Simulation summary

* CsCl-type SiRu (Pm3̄m): PBEsol lattice constant a 2.909 Å, density 8.713 g/cm³, mean distance to the nearest neighbour 2.519 Å, mean distance from Si to its 8 nearest neighbours 2.519 Å [experiment: a = 2.909 Å (CsCl type), density 8.5 g/cm³ (β, B2)]
* Ga3N2P (P3m1): PBEsol lattice constant a 3.384 Å, lattice constant c 8.474 Å, density 5.298 g/cm³, mean distance to the nearest neighbour 2.011 Å
* rock-salt hafnium nitride, pressure: 1.5 GPa: PBEsol lattice constant a 4.494 Å, density 14.09 g/cm³, mean distance to the nearest neighbour 2.247 Å, shortest distance from Hf to its first shell of neighbours 2.247 Å, longest distance from Hf to its first shell of neighbours 2.247 Å, change in volume -0.521 % [experiment: HfN (Fm-3m) at ambient pressure: a = 4.527 Å (powder X-ray diffraction); HfN (NaCl type, Fm-3m) at ambient pressure: density 13.8 g/cm³ (X-ray density)]
* beryllium telluride (BeTe) (F4̄3m), under uniaxial strain of -0.5% in the [111] direction: PBEsol lattice constant a 5.601 Å, density 5.163 g/cm³, mean distance to the nearest neighbour 2.421 Å, shortest distance from Te to its first shell of neighbours 2.421 Å, longest distance from Te to its first shell of neighbours 2.427 Å, mean transverse strain 0.089 % [experiment: unstrained BeTe (sphalerite, F-43m): a = 5.626 Å (298 K); unstrained BeTe (zincblende, F-43m): density 5.09 g/cm³ (calculated density)]
* fluorite-type barium fluoride: PBEsol lattice constant a 6.131 Å, density 5.054 g/cm³, mean distance to the nearest neighbour 2.655 Å, shortest distance from Ba to its first shell of neighbours 2.655 Å, longest distance from Ba to its first shell of neighbours 2.655 Å [experiment: a = 6.2 Å (cubic, 300 K), density 4.89 g/cm³ (printed as specific gravity)]
* alpha-germanium telluride (R3m): r2SCAN lattice constant a 4.187 Å, lattice constant c 11.02 Å, density 5.964 g/cm³, mean distance to the nearest neighbour 2.816 Å, shortest distance from Ge to its first shell of neighbours 2.816 Å, longest distance from Ge to its first shell of neighbours 3.287 Å [experiment: a = 4.164, c = 10.69 Å (rhombohedral, 298 K, hexagonal axes), density 6.29 g/cm³ (rhombohedral, low-temperature, x-ray density)]
* Cu (Fm-3m), at 6 GPa: PBEsol lattice constant a 3.528 Å, density 9.609 g/cm³, mean distance to the nearest neighbour 2.495 Å, shortest distance from Cu to its first shell of neighbours 2.495 Å, longest distance from Cu to its first shell of neighbours 2.495 Å, change in volume -3.309 % [experiment: Cu (Fm-3m) at ambient pressure: a = 3.603 Å, density 8900 kg/m³ (300 K)]
* chromium(III) fluoride (CrF₃) (R3̄c), S_F defect, site fraction 1/24: PBE lattice constant a 5.096 Å, lattice constant c 13.44 Å, mean distance from the doped site to its 2 nearest neighbours 2.163 Å, change in volume per atom 3.035 %
* B6P (R-3m), +2.4% biaxial strain in the (0001) plane: PBEsol lattice constant a 6.113 Å, lattice constant c 11.68 Å, density 2.526 g/cm³, mean distance to the nearest neighbour 1.786 Å, shortest distance from B to its first shell of neighbours 1.748 Å, longest distance from B to its first shell of neighbours 1.957 Å [experiment: unstrained B6P (boron carbide type, R-3m): density 2.597 g/cm³ (300 K, X-ray); unstrained B6P (rhombohedral, R-3m): a = 5.984, c = 11.85 Å (hexagonal axes)]
* ordered NbAs₀.₅P₀.₅ (Pc), Zr_Nb defect (site 1 of 2), site fraction 1/16: PBEsol lattice constant a 4.789 Å, lattice constant b 4.792 Å, lattice constant c 6.235 Å, mean distance from the doped site to its 6 nearest neighbours 2.612 Å, change in volume per atom 1.031 %
* TiMoN2 (Imm2), -0.8% biaxial strain in the (001) plane: r2SCAN lattice constant a 2.779 Å, lattice constant b 2.789 Å, lattice constant c 10.01 Å, density 7.359 g/cm³, mean distance to the nearest neighbour 2.140 Å, shortest distance from Ti to its first shell of neighbours 2.127 Å
* Ge₄SSeTe₂ (C2/m): LDA lattice constant a 13.17 Å, lattice constant b 3.998 Å, lattice constant c 6.922 Å, density 6.080 g/cm³, mean distance to the nearest neighbour 2.762 Å, β of the conventional cell 100.1 °
* rock-salt scandium monosulfide (Fm3̄m): PBEsol lattice constant a 5.147 Å, density 3.752 g/cm³, mean distance to the nearest neighbour 2.573 Å [experiment: a = 5.172 Å (300 K, powder X-ray diffraction), density 3.66 g/cm³ (NaCl type, 298 K)]
* ordered Sc₀.₅In₀.₅N (R3̄m): PBEsol lattice constant a 3.237 Å, lattice constant c 31.41 Å, density 6.564 g/cm³, mean distance to the nearest neighbour 2.268 Å
* cobalt dioxide (CoO₂), free-standing 2D crystal, parallel-stacked bilayer, O on top of Co: PBE+D3(BJ) lattice constant a 2.806 Å, mean distance to the nearest neighbour 1.871 Å, height between the outermost atoms 6.372 Å, spacing of the two layers' centres 4.497 Å
* Ti₄Al₂CN (P3̄m1): r2SCAN lattice constant a 3.019 Å, lattice constant c 13.64 Å, density 4.188 g/cm³, mean distance to the nearest neighbour 2.276 Å [experiment: Ti2AlC0.5N0.5 (alloy, 211 MAX phase, P63/mmc): density 4.2 g/cm³]